r²SCAN+U predicts that Co7O2(AsO6)(AsO4) (space group Imma) has a rms displacement along one axis at 0 K (Co) of 0.041 Å, a rms displacement along one axis at 0 K (As) of 0.033 Å and a rms displacement along one axis at 0 K (O) of 0.054 Å.
DFT-PBEsol gives wurtzite MgTe (space group P6_3mc) a volume of 33.4 Å³ per atom. In the lab, it shows a volume of 32.42 Å³/atom (diffraction).
r²SCAN+rVV10 with HSE06 band edges gives F on Se's site in DyPSe3S (space group P-1) (site 2i at 0.07 0.04 0.73) a zero phonon line (hole capture at charge -1) of 1.18 eV.
r²SCAN+rVV10 gives La3ScTe4 (space group Cmmm) an elastic constant (C11) of 96.5 GPa, an elastic constant (C12) of 15.5 GPa, an elastic constant (C13) of 75.7 GPa, an elastic constant (C22) of 154 GPa, an elastic constant (C23) of 14.9 GPa and an elastic constant (C33) of 93.9 GPa.
DFT-r2SCAN predicts that Au2ZnSn (space group P2_1/m) has a states at the Fermi level per eV per atom of its element (Au 5d) of 0.081, a states at the Fermi level per eV per atom of its element (Zn 3d) of 0.006, a states at the Fermi level per eV per atom of its element (Sn 5s) of 0.080 and a states at the Fermi level per eV per atom of its element (Sn 5p) of 0.48.
DFT-r2SCAN gives CoNi2Cu (space group P4/mmm) a shear modulus of 87.0 GPa, a Young's modulus of 228 GPa, a Poisson ratio of 0.31, a density of 9.25 g/cm³, a hydrostatic bulk modulus of 200 GPa and a universal anisotropy index of 1.7.
DFT-r2SCAN predicts that HfNbMo14 (space group Cmmm) has a unscreened plasma energy of free electrons of 7.06 eV, a least unscreened plasma energy over polarisations of 6.69 eV, a lowest plasmon of 11.13 eV, a plasmonic quality −ε1/ε2 at 633 nm of 0.05, a sunlight absorbed by an opaque piece of 33 % and a daylight through a 10 nm film of 14 %.
DFT-r2SCAN gives the (101) surface of YRh4Si2 (space group Pnma) (ending in Si over Rh) a surface energy of 1.95 J/m².
r²SCAN shifted to the HSE06 gap gives YCuS2 (space group P-42_1m) a refractive index at 589 nm (across c) of 2.87 and a refractive index at 589 nm (along c) of 2.68.
DFT-r2SCAN predicts that zinkosite (ZnSO4) (remark: has imaginary modes) has an electronic permittivity of 2.86, a refractive index of 1.69, a birefringence of 0.015, a reflectance below the gap of 0.066, an electronic polarisability of 6.26 Å³ per formula unit and a highest polar longitudinal frequency of 1249 cm-1. Experiment gives it a refractive index of 1.669 (zinkosite, at 589 nm).
r²SCAN+rVV10 gives C18H32N4O4 (space group P-1) an electron mass (at 2° from b) of 4.9 m_e and an electron mass (normal to the bc plane) of 40 m_e.
r²SCAN with HSE06 band edges gives a missing oxygen atom (VO) in ZnRh2O4 spinel (Δμ at the growth limit of lowest defect ΔH_f) a formation energy with Fermi level at valence band top (charge 0) of 1.65 eV, a formation energy with Fermi level at valence band top (charge -1) of 3.96 eV and a formation energy with Fermi level at valence band top (charge -2) of 6.61 eV.
DFT-r2SCAN gives VFeIrPt (space group Pmmm) a bulk modulus of 238 GPa.
r²SCAN+rVV10 predicts that double perovskite Cs2NaErBr6 has a nearest neighbours (Er–Br) of 2.74 Å, a nearest neighbours (Na–Br) of 2.84 Å and a nearest neighbours (Cs–Br) of 3.95 Å.
r²SCAN+rVV10 gives PtC10N2H10Cl4 (space group C2/m) an electron mass (at 8° from c) of 1.9 m_e, an electron mass (along b) of 5.6 m_e and an electron mass (at 8° from the normal to the bc plane) of 6.0 m_e.
HSE06 + spin-orbit coupling predicts that the InGaAs (43.75% In)/In0.5Al0.5As0.75P0.25 interface on a (001) GaAs substrate has an electron barrier from the first layer into the second of 0.569 eV, a hole barrier from the first layer into the second of 0.399 eV, a calculated first layer's gap of 0.784 eV and a calculated second layer's gap of 1.75 eV.